[SevenNet-0 (machine-learned potential)] FeCo2PtN (P4/mmm, #123): isotropic shear modulus μ (Hill approximation) = 72.13 GPa, VRH Young's modulus = 192.0 GPa, stiffness matrix element C11 = 365.8 GPa, stiffness matrix element C12 = 117.6 GPa, stiffness matrix element C13 = 127.3 GPa, stiffness matrix element C33 = 251.3 GPa
[DFT-r2SCAN] KEuP4O12 (P2_1/c, #14): density of states effective mass for electrons = 18 m₀, effective density of states in the conduction band at room temperature = 1.9e+21 cm⁻³, energy distance to the next-lowest conduction band with the same spin orientation = 0.00 eV, spin splitting between the conduction band edges = 3.79 eV, valence-band hole effective mass = 41 m₀, mdh* = 12 m₀
[r2SCAN+rVV10] I4_1/a BaWO4(001)/I4_1/a BaMoO4(001) junction: separation work = 1.14 J m⁻², shortest interatomic distance across the interface = 2.73 Å, interfacial dipole shift = 0.00148 eV
[MACE-MPA-0 (machine-learned potential)] LaIrNi (Imma, #74): lowest zone-center optical phonon frequency (negative if imaginary) = 74.13 1/cm
[TPSS] TiNbAlC (P-6m2, #187): DOS near EF (about ±0.2 eV) = 0.348 states/eV per atom
[DFT-r2SCAN] YbNiC2 (Amm2, #38): incompressibility = 141 GPa
[DFT-r2SCAN] Fr2LiPd3F12 (R-3m, #166): per-atom electron population of the occupied Pd(4d) states = 7.9, centre of gravity of the occupied Pd 4d states with respect to the top of the valence band = -3.24 eV, per-atom electron population of the occupied F(2p) states = 5.6, centre of gravity of the occupied F 2p states with respect to the top of the valence band = -4.13 eV
[r2SCAN+rVV10] Mg3SbP (Pba2, #32): ΔEf = -0.63 eV/atom
[DFT-r2SCAN] Sr6Ir2In (Immm, #71): magnetization = 0.078 T, DOS spin polarization at EF = -19 %
[DFT-r2SCAN] MgRuO4 (P2_1/c, #14), absolute temperature 600 K: ω at 50% κph accumulation (100 nm grains) = 105 1/cm, ω at 90% κph accumulation (100 nm grains) = 275 1/cm
[DFT-r2SCAN] Cu2MnSe4 (Imma): density of states at the Fermi level = 0.48 per eV per atom
[DFT-HSE06] Li2MgZrTe4 (P2/m, #10): calculated min. direct gap = 0.49 eV, calculated SOC-corrected band gap = 0.18 eV, calculated minimum direct band gap with spin-orbit coupling = 0.18 eV
[r2SCAN+rVV10] Bi6SeTe8 (P3m1, #156): D_calc = 7.585 g/cc, mean distance to the closest neighbouring atom = 3.077 Å, a = 4.374 Å, c-axis length = 31.09 Å, average distance from the Bi site to its 6 nearest neighbors = 3.145 Å
[DFT-r2SCAN] wurtzite AlP: net spin moment = 0.00 μ_B/atom
[DFT-r2SCAN] YAsO4 (P21/c): ΔEf = -2.43 eV/atom
[r2SCAN+rVV10] C4H6N6O3 (C2/c, #15): atomic volume = 9.2 Å^3/atom [measured: volume 9.76 Å³/atom (100 K, diffraction)]
[r2SCAN+rVV10] C16H28Cl2F6P2Pd (P-1): per-atom electron population of the occupied Pd(4d) states = 9.0, centre of gravity of the occupied Pd 4d states with respect to the top of the valence band = -1.80 eV, per-atom electron population of the occupied C(2p) states = 2.9, centre of gravity of the occupied C 2p states with respect to the top of the valence band = -4.68 eV, per-atom electron population of the occupied P(3p) states = 2.7, centre of gravity of the occupied P 3p states with respect to the top of the valence band = -3.89 eV
[DFT-PBEsol] SbSO3F (P2_1/m, #11): D_calc = 3.590 g/cc, mean distance to the closest neighbouring atom = 1.688 Å, b = 6.810 Å, c-axis length = 6.422 Å, average distance from Sb to its 7 nearest neighbors = 2.396 Å
[RPA@r2SCAN] ZrSSe (P2_1/m, #11): relative energy vs. the P3m1 polymorph = 8.34 meV/atom
[DFT-r2SCAN] SrCa5Mg6 (Cmmm): ΔEf = -0.07 eV/atom
[PET-MAD-S 1.6 (machine-learned potential)] GeSc2S2Te2 (Imm2): ΔEf = -1.20 eV/atom
[DFT-r2SCAN] Co3Ni (R-3m): shear modulus of elasticity = 103 GPa, E = 267 GPa, Poisson ratio (ν) = 0.30, D_calc = 9.15 g/cc, bulk modulus (K) = 219 GPa, universal anisotropic index = 1.4
[DFT-HSE06] K2RuF5 (C2/m): calculated VBM–CBM gap = 2.73 eV
[DFT-r2SCAN] La3SbBiAs (C2/c, #15): ΔEf = -1.54 eV/atom
[DFT-HSE06] Ca6Co3ScO12 (C2): highest Co on-site moment magnitude within atom-centered spheres = 3.03 Bohr magnetons, highest O on-site moment magnitude within atom-centered spheres = 0.14 Bohr magnetons
[DFT-r2SCAN] Fe3Ir (Fm-3m, #225): average formation energy E_f for a vacancy set = 1.85 eV
[DFT-r2SCAN] Cs2LiCu5Se6 (P-4m2, #115): ΔEf = -0.60 eV/atom
[DFT-r2SCAN] Ga4B6O15 (R3, #146): mean Bader charge on gallium atoms = 2.07 e, mean Bader charge on boron atoms = 2.43 e, mean Bader charge on oxygen atoms = -1.53 e
[DFT-HSE06] Ca3Al2Si3O12 (Ia-3d, #230): atomic volume = 10.4 Å^3/atom [measured: volume 10.39 Å³/atom (293 K, diffraction)]
[PET-OMAD-S+D3(BJ) (machine-learned potential)] In5GaSe6 (Cm, #8): ΔEf = -0.44 eV/atom
[r2SCAN+U] Ni2(OH)3Cl (R-3m): calculated min. direct gap = 3.62 eV
[r2SCAN+U] BiVSbO6 (C2/c): net spin moment = 0.11 μ_B/atom